tetragonal MoFeAl2 (space group #123) by DFT (r2SCAN) => volume per atom 14 Å³ per atom
orthorhombic Cs2VTe3 (space group #63) by r²SCAN+rVV10 => T_ord (mean field) 250 K, Weiss temperature 250 K, magnon bandwidth 288 meV
tetragonal SrMgPd2Al (space group #119) by DFT (r2SCAN) => interband imaginary permittivity ε″ at 0.5 eV 50, interband imaginary permittivity ε″ at 0.75 eV 46, interband imaginary permittivity ε″ at 1 eV 33, interband imaginary permittivity ε″ at 1.25 eV 31, interband imaginary permittivity ε″ at 1.5 eV 25, interband imaginary permittivity ε″ at 2 eV 8.0
anti-K2NiF4-type Sr4Sb2O by HSE06 + spin-orbit coupling => undoped Seebeck coefficient at 900 K -238 μV K⁻¹
orthorhombic WNiPt (space group #44) by DFT (r2SCAN) => zz component of the Ni electric-field-gradient tensor in its principal axis system -2.90 ×10²¹ V/m², asymmetry parameter η of the Ni EFG tensor 0.65, absolute value of the nuclear quadrupole coupling constant of nickel 11.3 MHz, frequency of the uppermost Ni NQR line 6.06 MHz
tetragonal MnAlSi (space group #107), silicon vacancy (VSi) by r²SCAN with HSE06 band edges (remark: further charges may be stable) => 0–0 transition energy for hole capture starting from charge state -4 1.29 eV, Franck-Condon shift d_FC for capture of a hole by a center of charge -4 0.15 eV, mean energy of the phonons coupled to hole capture by a centre of charge -4 43 meV, lower-bound estimate of the Huang–Rhys parameter S for hole trapping in charge state -4 3.5, classical barrier for nonradiative hole capture in charge state -4 2.14 eV, luminescence band maximum for radiative capture of a hole by the defect with charge -4 1.14 eV
rutile-type manganese difluoride by hybrid DFT (HSE06) => volume per atom 13 Å³ per atom [observed: volume 13.11 Å³/atom (diffraction)]
Mg5Ag2Ga (space group Pbam) by DFT (r2SCAN) => volume per atom 19 Å³ per atom
orthorhombic LaYAg4 (space group #65) by DFT (r2SCAN) => E_form -0.3 eV/atom
rhombohedral MgCu5 (space group #155) by DFT (r2SCAN) => shortest Cu–Cu bond length 2.52 Å, shortest Mg–Cu distance 2.60 Å
AgInSiSe4 (space group I-4) by r²SCAN+rVV10 => average on-site force constant of Ag 52 N/m, average on-site force constant of In 140 N/m, average on-site force constant of Si 240 N/m, average on-site force constant of Se 134 N/m
Ag3Hf2F14 (space group P-1) by DFT (r2SCAN) => energy separation to the next valence band of the same spin 0.00 eV
hexagonal YPd2Al (space group #194) by DFT (r2SCAN) => ρλ product along the least favorable axis 14.9 ×10⁻¹⁶ Ω m²
hexagonal BaHgGe (space group #194) by DFT (PBEsol) => volume per atom 29 Å³ per atom
monoclinic Na3FeS3 (space group #14) by DFT (r2SCAN) => 11 component of the elastic stiffness tensor in Voigt notation 47.1 GPa, 12 component of the elastic stiffness tensor in Voigt notation 16.1 GPa, 13 component of the elastic stiffness tensor in Voigt notation 21.7 GPa, 22 component of the elastic stiffness tensor in Voigt notation 50.0 GPa, 23 component of the elastic stiffness tensor in Voigt notation 21.2 GPa, 33 component of the elastic stiffness tensor in Voigt notation 50.9 GPa
orthorhombic K4BaH6 (space group #63) by DFT (r2SCAN) => zz component of the Ba electric-field-gradient tensor in its principal axis system -8.28 ×10²¹ V/m², asymmetry parameter η of the Ba EFG tensor 0.21, absolute value of the nuclear quadrupole coupling constant of barium 47.2 MHz, frequency of the uppermost Ba NQR line 23.8 MHz
trigonal PtCrPaO6 (space group #163) by DFT (r2SCAN) => absolute value of the nuclear quadrupole coupling constant of oxygen 8.09 MHz, frequency of the uppermost O NQR line 2.32 MHz
orthorhombic SrNi5Si3 (space group #63) by DFT (r2SCAN) => interband imaginary permittivity ε″ at 0.5 eV 67, interband imaginary permittivity ε″ at 0.75 eV 44, interband imaginary permittivity ε″ at 1 eV 33, interband imaginary permittivity ε″ at 1.25 eV 35, interband imaginary permittivity ε″ at 1.5 eV 25, interband imaginary permittivity ε″ at 2 eV 18
orthorhombic Fe3Co2Ir3 (space group #47) by DFT (r2SCAN) => number of electrons in occupied 3d states per Fe atom 6.5, DOS-weighted average of E − E_F over occupied Fe 3d states -3.63 eV, number of electrons in occupied 3d states per Co atom 7.7, DOS-weighted average of E − E_F over occupied Co 3d states -2.88 eV, number of electrons in occupied 5d states per Ir atom 8.1, DOS-weighted average of E − E_F over occupied Ir 5d states -3.56 eV
tetragonal ErB2C2 (space group #127) by DFT (r2SCAN) (remark: 4f levels left out) => calculated energy gap 0.0 eV
orthorhombic ordered Sn0.1Ge0.3Si0.6 (space group #44), (100) plane strained biaxially by +1.5% by DFT (PBEsol) => elastic strain energy 5.119 meV per atom, mean biaxial stress (tension positive) 2.435 GPa
orthorhombic Ca3PdGe3 (space group #63), neutral germanium self-interstitial (Ge_i), 28-atom simulation cell by PBEsol+DMFT => largest lasting magnetic moment of any d shell in the paramagnetic regime 0.004 μB, maximum short-time (τ = 0) d-shell moment 0.656 μB
hcp aluminum, under +2.4% shear between [1-100] and [0001] by EAM (force field) => lowest zone-centre optic mode frequency (negative when imaginary) 120.2 1/cm
MnPt2Cu (space group I4/mmm) by DFT (r2SCAN) => zz component of the Mn electric-field-gradient tensor in its principal axis system -1.80 ×10²¹ V/m², asymmetry parameter η of the Mn EFG tensor 0.07, absolute value of the nuclear quadrupole coupling constant of manganese 14.4 MHz, frequency of the uppermost Mn NQR line 4.30 MHz, zz component of the Cu electric-field-gradient tensor in its principal axis system -2.02 ×10²¹ V/m², asymmetry parameter η of the Cu EFG tensor 0.05
4H-SiC (0001) covered by Ag3Sn by DFT (r2SCAN) => interface energy per unit area 1.86 J m-2
ThFe2SiC (space group Cmcm) by DFT (r2SCAN) => shortest Fe–C distance 1.89 Å, shortest Fe–Si distance 2.44 Å, shortest Th–C distance 2.65 Å
rhombohedral La12RuIr6 (space group #148) by DFT (r2SCAN) => number of electrons in occupied 5d states per La atom 2.1, DOS-weighted average of E − E_F over occupied La 5d states -2.17 eV, number of electrons in occupied 4f states per La atom 0.2, DOS-weighted average of E − E_F over occupied La 4f states -2.24 eV, number of electrons in occupied 4d states per Ru atom 7.4, DOS-weighted average of E − E_F over occupied Ru 4d states -2.22 eV
C12H6O2S2 (space group P21/c) by r²SCAN+rVV10 => hole effective mass along the b axis 1.4 m0, m* of holes at 3° from the a-axis 2.9 m0
tetragonal SmPt2Si2 (space group #129) by DFT (r2SCAN) => bulk elastic modulus 165 GPa
monoclinic InAl2P3 (space group #9), calculated at 300 K by DFT (r2SCAN) => κ_L,a 25 W/m-K, κ_L along b 22 W/m-K, lattice thermal conductivity κ_l in the c direction 26 W/m-K
tetragonal Tl2V5O13 (space group #107) by r²SCAN+U => zz component of the Tl electric-field-gradient tensor in its principal axis system -2.92 ×10²¹ V/m², asymmetry parameter η of the Tl EFG tensor 0.46
rhombohedral SrScZn17 (space group #160) by DFT (r2SCAN) => interband imaginary permittivity ε″ at 3 eV 19, interband imaginary permittivity ε″ at 5 eV 4.1